First-principles data

- fcc Au(111) on an orthorhombic Ge2ON2(100) substrate: r2SCAN+rVV10 (remark: this method failed a lab check: work of separation) work of interfacial separation 1.78 J/m²
- rubidium nickel sulfide (Rb2Ni3S4) in P6_3/mmc: r2SCAN meta-GGA Ni NQCC (absolute value) 45.2 MHz, position of the highest-frequency peak in the nickel NQR spectrum 23.5 MHz
- monoclinic copper germanium sulphide in Cc, Ge antisite on the S site, 4a site (0.38, 0.08, 0.13), most favorable growth conditions for the defect: r2SCAN with HSE06 band edges (remark: further charges may be stable) formation energy with the Fermi level at midgap 1.14 eV
- barium nickel ruthenium oxide (Ba2NiRuO6) in Fm-3m: r2SCAN+U number of 2p electrons per oxygen atom in filled states 5.1, occupied O 2p band centre relative to EF -2.74 eV
- Cr2P5O16 in P2/c: r2SCAN+U a-axis hole effective mass 3.0 m0, hole eff. mass (b direction) 4.5 m0
- Mn3OF5 in P1: r2SCAN+U minimum Mn–O interatomic distance 1.82 angstrom, minimum Mn–F interatomic distance 1.97 angstrom
- intermetallic In15Bi in P-6m2: r2SCAN meta-GGA density of states at the Fermi level with spin-orbit coupling 0.47 per eV per atom
- NaC9H7O7 in P-1, uniaxially strained by -1.5% along [001], zero transverse strain: r2SCAN+D3(BJ) static εr 4.5
- hcp scandium: DFT (PBEsol) V/N 23.6 Å3/atom; vs experimental value: volume 24.97 Å³/atom (diffraction)
- BiAsO4 (bismuth orthoarsenate) in P2_1/c, electrons: HSE06 with spin–orbit coupling thermopower at 900 K for a doping level of 1e+18 cm⁻³ -715 μV/K, thermopower at 900 K for a doping level of 1e+19 cm⁻³ -517 μV/K, thermopower at 900 K for a doping level of 1e+20 cm⁻³ -320 μV/K, thermopower at 900 K for a doping level of 1e+21 cm⁻³ -134 μV/K
- strontium iridium boride (SrIr4B4) in P4_2/n, (310) facet: r2SCAN meta-GGA γ_surf 1.67 J/m²
- BiCuOSe (bismuth copper selenium oxide) in P4/nmm, electrons: r2SCAN with spin–orbit coupling (remark: The undoped crystal's own electrons and holes change the coefficient by 10 μV/K or more up to 10¹⁸ per cm³ at 300 K, up to 10¹⁹ at 600 K and up to 10²⁰ at 900 K, and the second set's often at heavier doping and lower temperature too. Those values hang on the gap, and on giving electrons and holes the same relaxation time. r2SCAN usually makes a gap too narrow. HSE06 gives these bands a gap of 0.72 eV) thermopower at 600 K for a doping level of 1e+18 cm⁻³ -125 μV/K, thermopower at 600 K for a doping level of 1e+19 cm⁻³ -174 μV/K, thermopower at 600 K for a doping level of 1e+20 cm⁻³ -121 μV/K